First-principles data

MoGeC₂ in R3m, No. 160 / PET-MAD-S 1.6 (machine-learned potential) / formation energy: 0.53 eV/atom
ordered Ge₀.₂₅Si₀.₇₅C in P3m1, No. 156, +1.5% uniaxial strain along [0001] / HSE06@PBE / calculated band gap: 2.83 eV
SrMg5Sb2As2 in P-3m1 / r2SCAN, without spin-orbit coupling / electron effective mass: 0.37 m_e
Rh2CoSb in I4/mmm / DFT-r2SCAN / bulk modulus: 201 GPa
CuGaO₂ containing 10^20.65 Mg atoms/cm³, grown at 1100 °C, anion richness 0.65 (0 = anion-poor, 1 = anion-rich) and copper share 1 / r2SCAN / log10 of the holes per cm³: 20.27 / log10 of the compensating charge per cm³: 15.72 / supersaturation: -0.600 eV
MgZn3S4 in P-43m / DFT-HSE06 / calculated band gap: 3.65 eV [experimental value: Zn0.75Mg0.25S (alloy, P63mc): band gap 3.95 eV (film, 300 K, optical transmission)]
ScTi3Fe8 in P3m1, double counting: fixed, kelvin: 600 / PBEsol+DMFT at 600 K with a fixed double counting, paramagnetic / paramagnet's gap by DMFT: 0.0 eV / mass enhancement by DMFT: 2.0 / electronic heat capacity coefficient γ by DMFT, per formula unit: 117.4 mJ/(mol K²) / paramagnet's largest lasting local moment along one axis by DMFT: 0.9 μB / largest instantaneous local moment along one axis by DMFT: 2.01 μB
ordered Ni₃SnGe₀.₅Si₀.₅ in P6̄m2, No. 187 / DFT-PBEsol / volume: 13.5 Å³/atom
ordered In₀.₅Sc₀.₅N in Cm, No. 8, N-site Ge (site 2 of 6), 1 in 18 / DFT (LDA) (remark: doubtful: it includes the strain energy of another functional's geometry) / substitution energy: 4.10 eV
Ca5Sb3 in Pnma, no spin / r2SCAN+rVV10 / density: 3.80 g/cm³ / cohesive energy: 3.59 eV/atom / states at Fermi level: 0.699 per eV per atom
Cs₂PtI₆ in Fm3̄m, No. 225, temperature: 300, doping: 20 / DFT-r2SCAN / complexity factor with 10²⁰ electrons per cm³ at 300 K: 2.6 / ratio of the best axis's peak power factor with electrons at 300 K to the worst axis's at that doping: 1.0 / complexity factor with 10²⁰ holes per cm³ at 300 K: 2.0 / ratio of the best axis's peak power factor with holes at 300 K to the worst axis's at that doping: 1.0
Zr₂Pt₂Sn in P4₂/mnm, No. 136 / DFT-r2SCAN / density: 11.84 g/cm³ / energy above competing phases: 111 meV/atom / cohesive energy: 6.26 eV/atom / states at Fermi level: 0.45 per eV per atom